Computed values

spinel CuRh2S4 was studied in PBEsol, where its magnetization M equals 0.00 Bohr magnetons per atom.

amorphous zirconium bismuth titanium hafnium oxide (Zr0.58Bi0.19Ti0.16Hf0.07O1.905) was studied in r²SCAN+rVV10 (remark: a learned potential made the glass), where its harmonic lattice specific heat C_V at 100 K equals 0.161 J/(g K), its harmonic lattice specific heat C_V at 150 K equals 0.244 J/(g K), its harmonic lattice specific heat C_V at 200 K equals 0.309 J/(g K), its harmonic lattice specific heat C_V at 250 K equals 0.355 J/(g K), its harmonic lattice specific heat C_V at 300 K equals 0.389 J/(g K) and its harmonic lattice specific heat C_V at 400 K equals 0.431 J/(g K).

Within the RPA on formation and cohesion (on r²SCAN's orbitals), Hf3ZrO (Cm) (remark: from hcp Zr) is found to have a RPA formation energy of -1.11 eV atom⁻¹.

In the lab, SiC (3C (zinc blende), F-43m) shows a highest zone-centre phonon of 797.5 cm⁻¹ (292 K, FTIR reflectance). 51R-silicon carbide was studied in r2SCAN (remark: without LO-TO splitting), where its maximum zone-center phonon frequency (no LO-TO splitting) equals 969 cm⁻¹.

rhombohedral CsCeS2 (R-3m, #166) was studied in r²SCAN+rVV10, where its ω_max equals 275 cm⁻¹, its maximum ω_LO(Γ) equals 275 cm⁻¹, its average phonon frequency equals 141 cm⁻¹, its Debye temperature from the mean phonon frequency equals 271 K, its largest phonon band gap equals 29 cm⁻¹ and its zero-point energy equals 26.3 meV/atom.

tetragonal W2IrRu (P4/mmm, #123) was studied in PET-OMat-S (machine-learned potential), where its lowest zone-center optical phonon frequency (negative if imaginary) equals 102.7 cm⁻¹.

rhombohedral Ti2FeCo3 (R-3m, #166) was studied in r2SCAN, where its partial DOS of Ti 3d states at E_F per eV and Ti atom equals 0.92, its partial DOS of Fe 3d states at E_F per eV and Fe atom equals 0.56 and its partial DOS of Co 3d states at E_F per eV and Co atom equals 0.87.

triclinic Al36IrB11N48 (P1, #1) was studied in r2SCAN, where its maximum magnetic moment on an individual atom equals 0.05 Bohr magnetons and its magnetisation μ_0M equals 0.00 T.

Within GFN1-xTB (tight binding), trigonal NbMo3Se7Te (P3m1, #156) is found to have a volume of 19.3 Å^3/atom.

Within r²SCAN+rVV10, cubic Cs2NaGdAt6 (Fm-3m, #225) is found to have an effective density of states in the valence band at 300 K of 2.1e+20 per cm³, an energy offset ΔE to the next same-spin valence band of 0.00 eV and a depth of the opposite-spin valence-band top below the VBM of 0.01 eV.

Within r²SCAN with spin–orbit coupling, ZnPdTeO6 (P-31c) is found to have an undoped electrical conductivity over relaxation time along the a axis at 900 K of 0.00019 ×10¹⁸ per Ω m s.

Within r²SCAN+rVV10, monoclinic germanium ditelluride (C2/c, #15) is found to have a total solar absorptance of an opaque surface of 66 %, a light transmittance τ_v of a 10 nm layer of 44 %, a width of the hyperbolic region of 0.00 eV and an average imaginary part of the interband relative permittivity (800–2500 nm) of 4.7.

Within r²SCAN+U, triclinic BiNiO(AsO4) (P-1, #2) is found to have a mean Bi Bader volume of 19.4 Å³, a mean Ni Bader volume of 9.0 Å³, a mean As Bader volume of 7.8 Å³ and a mean O Bader volume of 13.7 Å³.

tetragonal Mg2Pd9Sn (P4/mmm, #123) was studied in r2SCAN, where its CIE 1976 lightness equals 83, its CIELAB a* equals 1, its CIELAB yellow-blue coordinate b* equals 0.00 and its chroma C* equals 1.

amorphous lanthanum tantalum germanium oxide (La0.42Ta0.31Ge0.27O1.945) was studied in r²SCAN with HSE06's shift (remark: a learned potential made the glass), where its calculated Tauc optical gap equals 5.115 eV and its index of refraction (n) for 633 nm light equals 1.995.

tetragonal CrRu5Ga4 (P4/mmm, #123) was studied in r2SCAN, where its chromium 3d occupation number per atom equals 4.9, its barycentre of the filled part of the Cr 3d band referenced to the Fermi energy equals -2.39 eV, its ruthenium 4d occupation number per atom equals 7.4, its barycentre of the filled part of the Ru 4d band referenced to the Fermi energy equals -2.31 eV, its gallium 4s occupation number per atom equals 0.9 and its barycentre of the filled part of the Ga 4s band referenced to the Fermi energy equals -7.54 eV.

Within HSE06, tetragonal RbTl2NbSe4 (I-42m, #121) (at 2 GPa) is found to have a calculated E_gap of 2.50 eV.

Ca6Si2ON (Fm-3m) was studied in r2SCAN, where its silicon 3p occupation number per atom equals 4.2, its barycentre of the filled part of the Si 3p band referenced to the Fermi energy equals -0.76 eV, its oxygen 2p occupation number per atom equals 5.4, its barycentre of the filled part of the O 2p band referenced to the Fermi energy equals -3.94 eV, its nitrogen 2p occupation number per atom equals 4.9 and its barycentre of the filled part of the N 2p band referenced to the Fermi energy equals -1.57 eV.

Within r²SCAN+SOC, Bi on the Mo site (BiMo) in rhombohedral MoAl5 (R-3c, #167) (1 in 8) is found to have a mean density of states in a window of roughly ±0.4 eV centred on E_F of 0.341 states/eV per atom.

Within r²SCAN+rVV10, AuAlBr5 (C2/c) is found to have a ħω_p (intraband, unscreened) of 1.74 eV, a smallest principal value of unscreened ħω_p of 0.08 eV, a ħω of the lowest plasmon of 2.03 eV, a transparency window width above the plasmon energy of 0.00 eV, a total solar absorptance of an opaque surface of 77 % and a light transmittance τ_v of a 10 nm layer of 93 %.

Within r²SCAN with spin–orbit coupling, electron transport in monoclinic Mg2HgSe3 (Cc, #9) is found to have a Seebeck coefficient (1e+18 cm⁻³ doping, 600 K) of -372 μV K⁻¹, a Seebeck coefficient (1e+19 cm⁻³ doping, 600 K) of -186 μV K⁻¹ and a Seebeck coefficient (1e+20 cm⁻³ doping, 600 K) of -60 μV K⁻¹.

tetragonal La2Cu4AgSn3 (P-4m2, #115) was studied in r2SCAN, where its density of states at the Fermi level with spin-orbit coupling equals 0.37 per eV per atom.

Within HSE06, orthorhombic K2BaCdAs2 (Pmc21, #26) is found to have a calculated E_g^dir of 0.79 eV and a calculated SOC-corrected band gap of 0.73 eV.

Within r2SCAN, Fe5Ga3 (Cmmm) is found to have a 11 component of the elastic stiffness tensor in Voigt notation of 206 GPa, a 12 component of the elastic stiffness tensor in Voigt notation of 81.9 GPa, a 13 component of the elastic stiffness tensor in Voigt notation of 142 GPa, a 22 component of the elastic stiffness tensor in Voigt notation of 211 GPa, a 23 component of the elastic stiffness tensor in Voigt notation of 137 GPa and a 33 component of the elastic stiffness tensor in Voigt notation of 158 GPa.